Simulation summary

| Crystal | Symmetry | Functional | Remark | Formation enthalpy [eV atom⁻¹] | measured |
|---|---|---|---|---|---|
| ordered Al0.5In0.25Ga0.25P0.75Sb0.25 | Amm2 | r2SCAN+rVV10+SOC | - | -0.45 | - |
| manganese(III) oxide (Mn2O3) | Pbca | revPBE+D3 | D3 may have made this false | -1.58 | formation enthalpy -961.5 kJ/mol (powder, 298.15 K, solid-state emf) |
| ZrNbMo | Imma | r2SCAN+SOC | doubtful: it includes the strain energy of another functional's geometry | -0.08 | - |
| Bi1 Nb1 Pd1 | I4/mmm | DFT-r2SCAN | - | -0.21 | - |
| Mo1 Ni1 P1 | P-62m | DFT-r2SCAN | - | -0.58 | - |
| Au1 Ga4 Mg5 | P4/mmm | DFT-r2SCAN | - | -0.22 | - |
| Cs3 N2 Pr1 | P-1 | DFT-r2SCAN | - | -0.46 | - |
| Ba2 Ca1 Ge4 Zn3 | P-4m2 | DFT-r2SCAN | - | -0.46 | - |